1. KCaBr3 (Pnma): r2SCAN+rVV10 specific heat capacity at constant volume cV (T = 298 K) 0.380 J g⁻¹ K⁻¹
2. As1 Ni2 P1 Sr2 (P-6m2): r²SCAN incompressibility 79 GPa
3. Bi2 Hf6 Mn1 (P-62m): r2SCAN + spin-orbit coupling Mn orbital moment for magnetization along [210] -0.049 μ_B
4. B1 F6 H1 Rb2 (Cm): r²SCAN formation energy relative to the convex hull 30 meV/atom, energy of cohesion 4.42 eV per atom, mass density 3.22 g/cm3
5. In2 Si1 Te1 (I-42d): HSE06+D3 magnetization M 0.0 μB per atom
6. Ba2 N1 Ru1 Zn1 (P4/mmm): r2SCAN+rVV10 abs(CQ) for Ru 245 MHz, maximum ruthenium nuclear quadrupole resonance (NQR) frequency 73.6 MHz, electric field gradient Vzz at Zn -3.06 ×10²¹ V/m², quadrupole asymmetry parameter for zinc 0.00, abs(CQ) for Zn 9.01 MHz, maximum zinc nuclear quadrupole resonance (NQR) frequency 2.70 MHz
7. perovskite calcium ferrate(IV) (Pnma): PBEsol spin-resolved e-ph coupling parameter λ (minority spin) 0.29, λtr (minority spin) 0.35
8. B6 Ba7 O18 Pd1 (R-3), electrons in the conduction band: HSE06 + spin-orbit coupling (remark: The electrons are so heavy that they may hop rather than move in bands, which the calculation assumes) thermopower at 900 K for a doping level of 1e+18 cm⁻³ -782 μV/K, thermopower at 900 K for a doping level of 1e+19 cm⁻³ -584 μV/K, thermopower at 900 K for a doping level of 1e+20 cm⁻³ -385 μV/K, thermopower at 900 K for a doping level of 1e+21 cm⁻³ -177 μV/K
9. Al5 Cr1 Rh6 (Immm): r²SCAN ħω_p 1.95 eV, RMS Fermi velocity 2.53 ×10⁵ m/s, product of resistivity and mean free path 37.2 ×10⁻¹⁶ Ω m², plasma frequency along the direction where it is lowest 1.79 eV, maximum plasma frequency 2.19 eV, product of bulk resistivity and mean free path (ρ0λ) along the optimal axis 31.0 ×10⁻¹⁶ Ω m²
10. HfZrO4 (Pc), Al on Zr's site next to Al on Zr's site, an ordered alloy: PBE0 (remark: the host may rearrange around Al_Zr–Al_Zr(0)) charge-state transition level (0/2−) referenced to the VBM 2.03 eV
11. indium(II) selenide (InSe) (Pmmn): r2SCAN+rVV10 optical dielectric constant (real part, 633 nm) 12, ε″(633 nm) 5.4
12. Hf6 N1 (P-31c): r²SCAN (remark: metallic, and in good metals electrons carry most of the heat) bulk modulus divided by modulus of rigidity 1.86, P-wave velocity VP 4.17 km/s, shear-wave speed cs 2.33 km/s, average elastic wave velocity vm 2.60 km/s, ΘD 287 K, minimum lattice thermal conductivity 0.68 W m-1 K-1
13. CoFeO3 (R-3): r²SCAN shear modulus G 95 GPa, elastic modulus 250 GPa
14. Ba4 P4 Sn1 (P4_2/nmc), at 300 kelvin: r2SCAN+rVV10 phonon frequency below which 50% of the heat is carried for a grain size of 100 nm 35 cm⁻¹, phonon frequency below which 90% of the heat is carried for a grain size of 100 nm 83 cm⁻¹
15. C5H3ClN2O2 (P2_1/c): r2SCAN+rVV10 formation energy from the elements -0.1 eV per atom
16. Ga1 Mg2 Ru2 (P4/mbm): r²SCAN DOS at the Fermi level 0.56 per eV per atom
17. (NH4)2MnF6 (P63mc): r2SCAN+U+rVV10 number of electrons in occupied 2p states per N atom 4.2, centroid of the occupied N 2p PDOS (E_VBM = 0) -5.43 eV, number of electrons in occupied 1s states per H atom 0.4, centroid of the occupied H 1s PDOS (E_VBM = 0) -5.49 eV, number of electrons in occupied 3d states per Mn atom 4.6, centroid of the occupied Mn 3d PDOS (E_VBM = 0) -3.01 eV
18. Ba8 Hf1 O72 Te7 W16 (Cm): r²SCAN magnetization M 0.0 μB per atom
19. strontium plutonate (SrPuO3) (Imma): r²SCAN VB1–VB2 splitting in the spin channel of the VBM 0.17 eV
20. In1 Sn1 Sr2 (Fm-3m): r²SCAN shear modulus G 14.0 GPa, elastic modulus 36.7 GPa, Poisson's ratio 0.31, mass density 5.11 g/cm3, bulk modulus 32.5 GPa, universal elastic anisotropy index 6.0
21. Y4AlSeS2 (P2/m): r²SCAN shear modulus G 46.5 GPa, elastic modulus 116 GPa, Poisson's ratio 0.25, mass density 4.66 g/cm3, bulk modulus 75.9 GPa, universal elastic anisotropy index 1.1
22. C16H20AuN4NaO4S6 (P-1): r2SCAN+rVV10 bandgap pressure coefficient αP -49.6 meV/GPa, calculated V(dE_g/dV) 0.61 eV, calculated aV (lowest direct gap) 0.61 eV, bulk modulus 12.4 GPa
23. Co1 Ga1 Zr4 (P4/mcc): r²SCAN formation energy from the elements -0.3 eV per atom
24. D019 MoIr3: r²SCAN V/N 14 Å³ per atom [lab value: volume 14.29 Å³/atom (diffraction)]
25. Ba4GaTaO8 (Cmmm): r²SCAN (remark: without LO-TO splitting) highest-frequency Γ mode without LO–TO splitting 761 cm⁻¹
26. RbAuF6 (R-3m), on the lattice of CsAuF6: HSE06 calculated lowest direct band-gap energy E_dir 4.731 eV
27. TaNbSi2N6 (Pbcn): r²SCAN mass density 5.93 g/cm3, ΔE vs. competing phases 94 meV/atom, energy of cohesion 6.38 eV per atom
28. Rb3NbPoSe3 (R3m): r2SCAN+rVV10 number of electrons in occupied 4p states per Rb atom 6.0, centroid of the occupied Rb 4p PDOS (E_VBM = 0) -10.51 eV, number of electrons in occupied 4d states per Nb atom 3.9, number of electrons in occupied 6p states per Po atom 4.8, centroid of the occupied Po 6p PDOS (E_VBM = 0) -0.77 eV, number of electrons in occupied 4p states per Se atom 4.7
29. Cu4 Ge4 Y3 (Immm): r²SCAN number of electrons in occupied 4p states per Ge atom 3.3, normalized first moment of the occupied Ge 4p projected density of states about EF -2.96 eV
30. discandium trisulfide (Sc2S3) (P-1), N replacing S (NS), Wyckoff 2i, x = 0.34, y = 0.62, z = 0.12, growth conditions giving the defect its lowest formation energy: r2SCAN with HSE06 band edges defect formation enthalpy with the Fermi energy at midgap 1.32 eV
31. Ga2 Ir2 La1 Sr1 (P-3m1): r²SCAN reflection dip wavelength λ_dip 430 nm, R_min at the reflectivity dip 50 %
32. NaLiO (P4/nmm): r²SCAN CBM effective mass 0.54 mₑ